DFT results

K₃As(101̄1) slab in P6₃/mmc, no. 194, top layer K, then 2 K, from the bulk band edges by HSE06 hybrid DFT => VBM depth below vacuum 2.19 eV
LaCeNiSe₄ in P2₁/m, no. 11 by r2SCAN meta-GGA => total magnetic moment per atom 0.00 Bohr magnetons per atom
3R-CaSi2 in R-3m by r2SCAN meta-GGA => cell volume per atom 22.4 Å3/atom [observed: CaSi2 (P-3m1): volume = 22.25 Å³/atom (diffraction)]
P4/nmm ThOTe(001) on Pm-3m BaSnO3(100) by r2SCAN+rVV10 => work of separation (WoS) 0.501 J/m², shortest interatomic distance across the interface 3.14 Å, interface dipole barrier -0.952 eV
Ba10Ag4Au in R-3m by r2SCAN meta-GGA => net spin moment μS from a spin-orbit calculation 1.85 μB per formula unit
argyrodite-type Ag₈SiS₆ in Pna2₁, no. 33 by r2SCAN shifted to the HSE06 gap => calculated E_onset − Eg 0.16 eV, direct absorption onset at α = 10 μm⁻¹ 2.87 eV, α at 589 nm (direct transitions only) 3.9 per μm, limiting efficiency of a 0.5-micrometre-thick solar cell based on the direct absorption spectrum 24.2 %
Si2HI in P21 by r2SCAN+rVV10 => heat of formation -0.09 eV/atom
AuSbTeO₆ in P3̄1c, no. 163 by HSE06 hybrid DFT => calculated direct band gap 0.48 eV, calculated E_gap with SO coupling 0.25 eV, calculated spin-orbit-corrected direct band-gap energy 0.25 eV
Ca₅Sm₂Rh(100) slab in C2/m, no. 12 by r2SCAN meta-GGA => γ_surf 0.46 J/m²
Li₅Al₃B₂Te₁₀ in I4̄, no. 82 by B3LYP => mass per unit volume 4.13 g/cm^3
CuAg₉ in Cmmm, no. 65 by r2SCAN meta-GGA => interband contribution to ε2 at 0.5 eV 6.1, interband contribution to ε2 at 0.75 eV 1.5, interband contribution to ε2 at 1 eV 0.60, interband contribution to ε2 at 1.25 eV 0.30, interband contribution to ε2 at 1.5 eV 0.17, interband contribution to ε2 at 2 eV 0.14
IrSe₂F in C2/m, no. 12, T = 600 K by r2SCAN meta-GGA => phonon thermal conductivity (κph) 7.2 W/m-K, lattice thermal conductivity κl in the absence of isotopic disorder 7.3 W/m-K, lattice thermal conductivity of a polycrystal with 100 nm grains 4.8 W/m-K, lattice thermal diffusivity 3.3 mm²/s, constant-volume heat capacity 2.15 MJ/(m³ K), heat-capacity-weighted anharmonic linewidth-to-frequency ratio in percent 2.2
Sc₂S₃ in R3̄c, no. 167, -0.8% equibiaxial strain in (112̄0) by HSE06 hybrid DFT => calculated minimum vertical band gap 2.765 eV [observed: unstrained Sc2S3 (Fddd): band gap = 2.8 eV]
C₁₂H₂₈B₁₀Si₂ in C2/m, no. 12 by r2SCAN+rVV10 => DOS effective mass md* of the conduction band 5.7 mₑ, 300 K effective density of conduction-band states NC 3.4e+20 per cm³, energy distance from the lowest conduction band to the next 0.01 eV, hole effective mass 4.0 mₑ, DOS effective mass m*_DOS (holes) 5.1 mₑ, valence band effective density of states Nv at 300 K 2.9e+20 per cm³
α-quartz GeO₂ in P3₁21, no. 152, V_{Ge}-Hᵢ associate by HSE06 hybrid DFT (remark: v_Ge–H_i(+1) can rearrange into a lower defect; v_Ge–H_i can rearrange into a lower defect; v_Ge can rearrange into a lower defect) => pair binding energy (Fermi level at the host's own trapped hole's level, isolated defects minus complex) 1.52 eV
Nb₃Au in Pm3̄n, no. 223, inner-shell 3d electrons of Nb atoms, reference: niobium, in space group 229 by r2SCAN meta-GGA => XPS binding energy referenced to EF 202.87 eV, BE shift 0.57 eV, initial-state core-level shift 0.68 eV, final-state contribution to the core-level shift -0.12 eV
YAu2ZnAl in I-4m2 by r2SCAN meta-GGA => CIE L* 78, colour parameter a* 10, b* 3, chroma C* 11
CaRh6Sn4 in P-6m2 by r2SCAN+rVV10 => mass per unit volume 9.50 g/cm^3, energy relative to the most stable decomposition products 0 meV atom⁻¹, cohesive energy Ec 5.16 eV/atom, density of states at the Fermi level 0.36 per eV per atom
Cs₂Ba₃(P₂O₇)₂ in P2₁2₁2₁, no. 19 by HSE06 hybrid DFT => calculated direct band gap 6.50 eV
Fe₆₂Co₂₈Zr₁₀ metallic glass by r2SCAN meta-GGA (remark: a learned potential made the glass; some cells are partly ordered; this method failed its lab check) => vibrational thermal conductivity κ_vib (300 K) 0.87 W/m-K
CrB-type ScSi by r2SCAN, harmonic => softest optical mode frequency at the Γ point (r2SCAN, negative for an unstable mode) 194 1/cm, r2SCAN maximum zone-center phonon frequency without the nonanalytic correction 394 1/cm, lowest wavenumber of the cell-doubling phonons calculated with r2SCAN (negative if imaginary) 97 1/cm, frequency of the leading phonon instability in r²SCAN (negative, 0 if no mode is unstable) 0 1/cm, maximum phonon frequency (r2SCAN) 399 1/cm, average phonon frequency (r2SCAN) 255 1/cm
Mg5AuIn in P4/mmm by r2SCAN meta-GGA => Drude plasma energy ħΩ_p 5.92 eV, r.m.s. Fermi speed 9.70 ×10⁵ m/s, bulk resistivity × electron mean free path 14.3 ×10⁻¹⁶ Ω m², minimum plasma frequency 5.22 eV, maximum plasma frequency 6.25 eV, ρλ product along the best axis 12.9 ×10⁻¹⁶ Ω m²
Mg₂Ir₂In in P4/mbm, no. 127 by r2SCAN meta-GGA => interband contribution to ε2 at 0.5 eV 3.3, interband contribution to ε2 at 0.75 eV 5.7, interband contribution to ε2 at 1 eV 5.8, interband contribution to ε2 at 1.25 eV 13, interband contribution to ε2 at 1.5 eV 19, interband contribution to ε2 at 2 eV 27
PtTe₃ in R3̄m, no. 166 by r2SCAN+rVV10, from the optical spectrum => free-carrier plasma energy 7.88 eV